First-principles data

Within GGA-PBEsol, white tin (tin) ((001) biaxial strain, ε = -2.4%) is found to have a lowest q = 0 optical phonon frequency ν_opt (minus sign if imaginary) of 50.23 1/cm.
Within GGA-PBEsol, alpha-beryllium sulphate ((001) biaxial strain, ε = -1.2%) is found to have a polycrystalline transverse sound velocity of 3.690 km s⁻¹ and a ΘD (elastic) of 531.3 K.
Within rSCAN, ScYN2 (P3m1, No. 156) (at the lattice parameters of YAlN2) is found to have an electron effective mass of 0.59 m0.
Within GGA-PBEsol, zinc-blende cadmium selenide is found to have a computed band-gap energy of 0.47 eV. Measurements on it find a band gap of 1.7 eV (zincblende, 300 K).
Within HSE, Ag2PdCl4 (Cmce) is found to have an average volume per atom of 24.7 Å^3/atom. When Ag2PdCl4 (Cmce) is measured, the volume is 23.43 Å³/atom (diffraction).
Within RPBE, rutile germanium oxide is found to have a computed band-gap energy of 1.50 eV. In the lab, GeO2 (P42/mnm) shows a band gap of 4.68 eV (rutile).
Within GGA-PBEsol, cubic boron arsenide (F-43m, No. 216) ((111) biaxial strain, ε = -1.2%) is found to have a harmonic mean of the directional hole effective masses of 0.232 m0, an E_strain of 5.094 meV per atom and a mean biaxial stress (tension positive) of -4.721 GPa.
Within GGA-PBE, Co2H (Pnnm) is found to have a computed band-gap energy of 0.00 eV.
Within SCAN, KScO2 (P63/mmc, No. 194) (at 1.5 GPa) is found to have a computed band-gap energy of 1.64 eV.
Within r²SCAN, Bi3Ca (I4/mmm, No. 139) is found to have a net spin moment of 0.00 μB/atom.
GaNiMg (P63/mmc, No. 194) (without spin polarization) was studied in r²SCAN, where its volumetric mass density equals 5.86 g/cm^3, its atomisation energy per atom equals 3.34 eV/atom and its DOS at EF equals 0.38 per eV per atom.
Within r²SCANh, molybdic oxide (Ama2, No. 40) is found to have a computed lowest direct bandgap of 4.207 eV. Experiment gives MoO3 (orthorhombic alpha-MoO3, Pnma) a smallest direct gap of 3.2 eV (nanostructure, diffuse reflectance spectroscopy).